HfMnFe (Imma) was studied in DFT (r2SCAN), where its modulus of rigidity (G) equals 83.4 GPa, its elastic modulus equals 206 GPa, its ν equals 0.23, its calculated density equals 11 g/cm3, its bulk modulus (K) equals 127 GPa and its elastic anisotropy (universal index) equals 0.18. Within r²SCAN with HSE06 band edges, an Al atom occupying a B lattice site in CoBO₃ (R3̄c, rhombohedral) is found to have a number of unpaired spins in charge state +1 of 1, a number of unpaired spins in charge state 0 of 0.00 and a number of unpaired spins in charge state -1 of 3. Within DFT (r2SCAN), BaRu₂Ga₂B (barium ruthenium gallium boride) (P4/mmm, tetragonal) is found to have a plasma frequency of 3.72 eV, a vF,rms of 4.52 ×10⁵ m/s, a bulk resistivity × electron mean free path of 16.9 ×10⁻¹⁶ Ω m², a minimum plasma frequency of 3.66 eV, a largest intraband plasma frequency of 3.85 eV and a product of bulk resistivity and mean free path (ρ0λ) along the optimal axis of 16.4 ×10⁻¹⁶ Ω m². ZrTcGe (zirconium technetium germanide) (P4/nmm, tetragonal) was studied in DFT (r2SCAN), where its magnetization M equals 0.3 μB/atom. the Ni-Pd-Au compound Ni₂Pd₂Au (Pmmm, orthorhombic) (1/1 superlattice) was studied in MS-B86bl (remark: doubtful: it includes the strain energy of another functional's geometry), where its enthalpy of formation equals 0.0 eV per atom. Within DFT (r2SCAN), a self-trapped electron in BaLa2PtO5 (P4/mbm) is found to have a trapping energy of 0.69 eV, an energy level below the conduction band minimum of 1.92 eV, a strain energy of the distorted lattice of 1.23 eV and a hopping barrier of 0.44 eV. Within DFT (r2SCAN), Ta2Pt3S8 (Pbam) (at 600 K) is found to have a median mean free path of heat carriers of 43 nm, a median group speed of heat-conducting phonon modes of 2.1 km s⁻¹ and a median relaxation time of heat-carrying phonons of 16 ps. Within r²SCAN+rVV10, RbCuPaS3 (Cmcm) is found to have a largest sphere-integrated spin magnetic moment of 0.92 μB. MoCo₃Si₂ (molybdenum cobalt silicide) (P4/mmm, tetragonal) (at the lattice parameters of MoRu₃Si₂) was studied in PBEsol+SOC, where its density of states within about 0.2 eV of the Fermi energy equals 0.656 states/eV per atom, its maximum atom-resolved spin moment equals 0.747 μB and its max. abs. orbital moment on a single atom equals 0.022 μB. Within DFT (PBEsol), Ga3AlAs3Sb (R3m) (+1.2% shear strain between [0001] and [1-100]) is found to have a softest optical mode frequency at q = 0 (negative if unstable) of 40.48 cm⁻¹. ordered ScMg₀.₅Zn₁.₅ (P3̄m1, trigonal) was studied in DFT (r2SCAN), where its mean ε2 over 800–2500 nm (interband only, no Drude term) equals 27. A Ti atom occupying a Ta lattice site in Bi₄Ta₂O₁₁ (bismuth tantalum oxide) (P1̄, triclinic) (2i, frac. coords. 0.42 0.7 0.69, growth conditions minimizing the defect's E_form) was studied in r²SCAN with HSE06 band edges, where its formation energy for EF in the middle of the band gap equals -0.05 eV. Ni(O₂)F (C222₁, orthorhombic) was studied in r²SCAN+U, where its interband contribution to ε2 at 0.5 eV equals 17, its interband contribution to ε2 at 0.75 eV equals 18, its interband contribution to ε2 at 1 eV equals 12, its interband contribution to ε2 at 1.25 eV equals 7.5, its interband contribution to ε2 at 1.5 eV equals 2.6 and its interband contribution to ε2 at 2 eV equals 0.98. Within DFT (r2SCAN), AgZr(BO₃)₂ (C2/c, monoclinic) is found to have an average Bader volume of Ag of 16.1 Å3, an average Bader volume of Zr of 9.8 Å3, an average Bader volume of B of 1.6 Å3 and an average Bader volume of O of 13.6 Å3. Holes in 6H-SiC (P63mc) was studied in HSE06 + spin-orbit coupling, where its 300 K Seebeck coefficient when doped to 1e+21 carriers per cubic centimeter equals 56 uV/K. Experimentally, MgAl2O4 (Fd-3m) has a thermal conductivity of 0.15 W/(cm K) (spinel, single crystal, 298 K). magnesium aluminium oxide spinel (Fd3̄m, cubic) was studied in PET-MAD-S 1.6 (machine-learned potential), where its direction-averaged lattice contribution to the thermal conductivity at 300 K equals 33.25 W m⁻¹ K⁻¹ and its lattice thermal conductivity (κxx + κyy + κzz)/3 at 300 K with one isotope per element equals 33.72 W m⁻¹ K⁻¹. Within r²SCAN+rVV10, ZnIn₂TeS₃ (P2/m, monoclinic) (temp. 300 K) is found to have a median velocity of phonons carrying heat along the best-conducting direction of 1.5 km s⁻¹ and a median lifetime of phonons carrying heat along the best-conducting direction of 30 ps. Within mBEEF, Mn2CuCoSe4 (P-42m) is found to have a magnetization M of 1.2 μB/atom. BaPd₂P₄ (barium palladium phosphide) (I4/mmm, tetragonal) was studied in DFT (r2SCAN), where its enthalpy of formation equals -0.8 eV per atom. Within r²SCAN+rVV10, MoTeF₁₂ (P2₁/m, monoclinic) is found to have an average volume per atom of 14 Å³ per atom. Within r²SCAN+rVV10, Ag₂CuI₃ (silver copper iodide) (Cmc2₁, orthorhombic) is found to have an average Bader volume of Ag of 25.0 Å3, an average Bader volume of Cu of 16.7 Å3 and an average Bader volume of I of 41.1 Å3. La2O2Te (I4/mmm) was studied in DFT (r2SCAN), where its optical dielectric constant calculated with r2SCAN equals 6.18. AgIn(SeO4)2 (C2/m) was studied in DFT (r2SCAN), where its dNN(Se–O) equals 1.61 Å, its dNN(In–O) equals 2.12 Å and its dNN(Ag–O) equals 2.39 Å. Measurements on RuS2 (Pa-3) at ambient pressure find a volume of 14.72 Å³/atom (diffraction). Within DFT (PBEsol), pyrite-type ruthenium(IV) sulfide (Pa3̄, cubic) (under 3 GPa pressure) is found to have an average volume per atom of 14 Å³ per atom.